Computed values

Within r²SCAN, Ba2CdB6O12 (R-3) is found to have a root mean square atomic displacement (Ba, ∥ c, 298 K) of 0.111 Å, a 298 K rms displacement ⟨u_⊥c²⟩^(1/2) of barium atoms of 0.092 Å, a root mean square atomic displacement (Cd, ∥ c, 298 K) of 0.099 Å, a 298 K rms displacement ⟨u_⊥c²⟩^(1/2) of cadmium atoms of 0.091 Å, a root mean square atomic displacement (B, ∥ c, 298 K) of 0.118 Å and a 298 K rms displacement ⟨u_⊥c²⟩^(1/2) of boron atoms of 0.085 Å.
SrPd4O8 (R-3m, rhombohedral) was studied in MACE-MPA-0 (machine-learned potential), where its wavenumber of the lowest-lying optical phonon at the Brillouin zone centre (negative if imaginary) equals 75.92 cm-1.
Within r2SCAN+U, Na-ordered P2-NaCo2O4 (Pmmn) is found to have a minimum cobalt–oxygen bond distance d_min of 1.87 Å and a minimum sodium–oxygen bond distance d_min of 2.35 Å.
Within r²SCAN, KBe4P3 (P4/mmm, tetragonal) is found to have a crystal density of 2.22 g cm⁻³, an energy relative to competing phases of -45 meV/atom and a cohesive energy (E_coh) of 3.75 eV atom⁻¹.
A Se_S center in Ba2HfSe2S2 (I4/mmm, tetragonal) (Δμ at the growth limit of lowest defect ΔH_f) was studied in r2SCAN+rVV10 with HSE06 band edges (remark: further charges may be stable), where its defect formation energy ΔH_D,q (q = 0, E_F = E_V) equals 0.30 eV.
Within r2SCAN with HSE06 band edges, an O_i center in Zn2SiO4 (I-42d, tetragonal) (Δμ at the growth limit of lowest defect ΔH_f) (remark: further charges may be stable) is found to have a ΔH_f (E_F = E_VBM + E_g/2) of 3.36 eV.
AgScTe2 (C2/m) was studied in r²SCAN, where its r2SCAN phonon thermal conductivity in the a direction at room temperature from Boltzmann transport theory equals 1.00 W/(m·K), its lattice thermal conductivity along the b axis at room temperature (BTE, r2SCAN) equals 1.34 W/(m·K), its c-axis lattice thermal conductivity at room temperature from the Boltzmann transport equation with r2SCAN equals 1.10 W/(m·K), its phonon MFP at 50% of cumulative κ_L at room temperature from the Boltzmann transport equation with r2SCAN equals 40.9 nm, its average lattice thermal conductivity κ_L at room temperature without isotope scattering (Boltzmann transport equation, r2SCAN) equals 1.16 W/(m·K) and its 4ph scattering rate Γ_4ph normalised by the total rate for heat-carrying modes at room temperature (BTE with r2SCAN force constants) equals 16.9 %.
Within PBEsol+DMFT, Fe6Sc2N (P4/mmm, tetragonal) is found to have a max. long-lived d moment (PM state) of 1.537 μB and a max. instantaneous d moment of 2.170 μB.
The Y_Ge–Hf_Ge complex in α-quartz GeO2 (P3121, trigonal) was studied in HSE06 (remark: Hf_Ge–Y_Ge(0) is lower with its parts further apart; Y_Ge can rearrange into a lower defect), where its E_bind (Hf_Ge[0] + Y_Ge[0] -> (Hf_Ge-Y_Ge)[0], positive = bound) equals 0.20 eV.
K2GeSeS2 (C2/m, monoclinic) was studied in r2SCAN+rVV10, where its energy above the ground-state hull equals 0.0 meV/atom, its cohesive energy (E_coh) equals 3.54 eV atom⁻¹ and its crystal density equals 2.86 g cm⁻³.
TaSBr (F-43m, cubic) was studied in r²SCAN, where its heat of formation equals -1.13 eV atom⁻¹.
CaGa4O7 (C2/c, monoclinic) ([010] axis strained uniaxially by +0.5%) was studied in PET-OMAD-S+D3(BJ) (machine-learned potential), where its volume per atom equals 13.3 Å^3/atom. Experiment gives unstrained CaGa4O7 (C2/c) a volume of 13.36 Å³/atom (diffraction).
LiLa2Ir4Ge3 (P-4m2, tetragonal) was studied in r²SCAN, where its mean imaginary part of the interband dielectric function from 800 to 2500 nm equals 26.
Within HSE06 with r2SCAN's spin-orbit shift, an YOBr/MoxW1−xS2 (x = 0.5) heterobilayer is found to have a calculated band gap E_g of Mo0.5W0.5S2 of 2.05 eV and a calculated band gap E_g of YOBr of 5.89 eV.
Ti as a dilute alloying solute in Cu3Sn (P63/mmc, hexagonal) was studied in r²SCAN (remark: it replaces Cu), where its ΔH_soln (at solute saturation) equals 0.67 eV and its misfit volume ΔV equals 6.1 Å³ per solute atom.
NbP2 (C2/m, monoclinic) ([010] axis strained uniaxially by +3.6%) was studied in HSE06, where its E_strained − E_unstrained equals 16.85 meV/atom and its uniaxial stress (+ tensile, − compressive) equals 8.290 GPa.
Co3Ni3Ir (P63/m, hexagonal) was studied in r²SCAN, where its Co spin moment magnitude (with SOC) equals 2.04 μB, its Ni spin moment magnitude (with SOC) equals 0.84 μB, its Ir spin moment magnitude (with SOC) equals 0.73 μB and its total spin magnetic moment with spin-orbit coupling equals 8.76 μB per formula unit.
ilmenite-type CdTiO3 was studied in PBEsol+DMFT, where its max. long-lived d moment (PM state) equals 0.036 μB and its max. instantaneous d moment equals 1.167 μB.
Within r²SCAN, Ag3ZnIn (P-1) is found to have an electric field gradient V_zz at Zn of 2.79 ×10²¹ V/m², an asymmetry parameter of the electric field gradient at Zn of 0.33, a Zn quadrupolar coupling constant C_Q (absolute value) of 8.24 MHz, a position of the highest-frequency peak in the zinc NQR spectrum of 2.42 MHz, an electric field gradient V_zz at In of -4.22 ×10²¹ V/m² and an asymmetry parameter of the electric field gradient at In of 0.86.
Within r2SCAN+rVV10, Ga2UBr8 (C2/m, monoclinic) is found to have an energy offset ΔE to the next same-spin valence band of 0.03 eV and a separation of the valence-band edges of the two spin channels of 0.40 eV.
Within r2SCAN with spin–orbit coupling, CsRbTiF6 (P312) is found to have a valence-band spin-splitting energy of 0.00 meV and a CB spin splitting of 0.00 meV.
Within HSE06 with spin–orbit coupling, holes in C14H8Ag2N8 (P-1) is found to have a S (900 K, doping 1e+18 cm⁻³) of 785 uV/K, a S (900 K, doping 1e+19 cm⁻³) of 586 uV/K, a S (900 K, doping 1e+20 cm⁻³) of 388 uV/K and a S (900 K, doping 1e+21 cm⁻³) of 185 uV/K.
Within r²SCAN, a neutral V_Rb center in FrRb2TaTe4 (I-42m, tetragonal) (32 atoms per supercell) is found to have an average nearest-neighbor outward relaxation at the defect site of -0.072 Å and a max. displacement of host atoms of 0.896 Å.
Within PET-OMat-S+D3(BJ) (machine-learned potential), YScAl2N4 (C2/m) is found to have a bulk modulus K of 202 GPa.
La3IrGa (C2/m, monoclinic) was studied in r²SCAN, where its J_s equals 0.002 T and its Fermi-level spin polarization equals -2 %.
Within HSE06, KLa2MnO5 (Immm) is found to have a largest local spin magnetic moment μ_spin of 3.445 μB.
Within r²SCAN, Fe2Ni5Pt5 (C2/m, monoclinic) is found to have a resistivity–mean free path product along the worst axis of 13.6 ×10⁻¹⁶ Ω m² and a current spin polarisation P of 55 %.
Within r2SCAN with spin–orbit coupling, half-Heusler NbRhSn (remark: The undoped crystal's own electrons and holes change the coefficient by 10 μV/K or more up to 10¹⁹ per cm³ at 900 K, and the second set's often at heavier doping and lower temperature too. Those values hang on the gap, and on giving electrons and holes the same relaxation time. HSE06 gives these bands a gap of 1.28 eV) is found to have an undoped electrical conductivity over relaxation time at 600 K of 0.0033 ×10¹⁸ per Ω m s and an undoped electrical conductivity over relaxation time at 900 K of 0.11 ×10¹⁸ per Ω m s.
TiVSn2S8 (P-3m1, trigonal) (-1.2% (0001) biaxial strain) was studied in LDA, where its density of electronic states g(E) within roughly 0.4 eV on either side of the Fermi level equals 0.315 states/eV per atom, its spin polarization ratio near the Fermi energy equals 53.29 % and its largest local spin magnetic moment μ_spin equals 1.062 μB.
MgRu2As2 (I4/mmm, tetragonal) was studied in r²SCAN, where its volume per atom equals 17.0 Å^3/atom.
Within r²SCAN, LuNiSi2 (Cmcm, orthorhombic) is found to have a color coordinate L* of 75, an a* value of -3, a CIE b* of 2 and a C* (CIELAB color) of 4.
Ba3MgTa2O9 (P-3m1, trigonal) (geometry optimized with r2SCAN) was studied in HISS, where its calculated band gap equals 5.64 eV.